Calculated properties

Pb3CdS2Se2 in R3m, -2.25% biaxial strain in the (11-20) plane
functional: PBEsol
volume per atom: 24.9 Å³/atom

Mg5In4Bi intermetallic in P4/mmm
functional: r2SCAN
hyperbolic spectral bandwidth Δ(ħω): 0.00 eV
mean ε2 over 800–2500 nm (interband only, no Drude term): 35

CaO8S2Sr in P-3m1
functional: r2SCAN
energy separation between the two highest valence bands: 0.03 eV

Bi4S3Se3 in Pmc2_1
functional: HSE06
calculated monolayer band gap: 1.86 eV

BiF3 in P63/mmc
functional: r2SCAN
volume per atom: 12.9 Å³/atom
experiment: BiF3 (Fm-3m): volume 12.10 Å³/atom (295 K, diffraction)

MgCo2In5 in P42/m
functional: r2SCAN
mean Co spin magnetic moment including the spin polarization it induces: 0.50 Bohr magnetons

Ce(IO3)3 in P21/c
functional: r2SCAN
effective mass of electrons at an angle of 12° to the normal of the (100) plane: 7.3 m0
effective electron mass in the b direction: 15 m0
electron effective mass at 12° from the c axis: 16 m0

NO3P2ScTh3 in Imm2
functional: HSE06
calculated Eg (direct): 1.15 eV

Ag12CuAu intermetallic in Cmmm
functional: r2SCAN
volume per atom: 16.9 Å³/atom

Nb5Ru6Pd intermetallic in Immm
functional: r2SCAN
density of electronic states at εF: 0.72 per eV per atom

Bi2Ge3O9 in P6_3/m
functional: vdW-DF3-opt2
lattice constant a: 6.980 Å
lattice constant c: 9.968 Å
experiment: a = 7.006, c = 9.786 Å (diffraction)

La3NSi in Pnma
functional: r2SCAN+rVV10
La 5d partial density of states at the Fermi level per eV per La atom: 1.11
La 4f partial density of states at the Fermi level per eV per La atom: 0.095
Si 3p partial density of states at the Fermi level per eV per Si atom: 0.21
N 2p partial density of states at the Fermi level per eV per N atom: 0.053

film of InGaSb2 (100) [zincblende (110)] on GeSe (100)
functional: r2SCAN+rVV10
work of separation per unit area: 0.326 J m⁻²
minimum atom–atom distance between film and substrate: 3.04 Å
interface dipole: -0.198 eV

lanthanum cobalt silicide La5CoSi2 in Pbam
functional: r2SCAN
450 nm reflectance: 53 %
550 nm reflectance: 52 %
633 nm reflectance: 51 %
650 nm reflectance: 50 %

Ca4Cu3Zn2As5 in P63/mmc
functional: r2SCAN
effective mass of holes in the a–b plane: 0.17 m0
mh* along c: 4.1 m0

BaIn2Te4 in Cccm
functional: HSE06 + spin-orbit coupling
ratio of a-axis electrical conductivity to relaxation time at 900 K without doping: 0.0012 ×10¹⁸ per Ω m s
intrinsic b-axis conductivity normalised by the relaxation time τ at 900 K: 0.00072 ×10¹⁸ per Ω m s
relaxation-time-normalized electrical conductivity of the undoped crystal parallel to the c axis at 900 K: 0.00074 ×10¹⁸ per Ω m s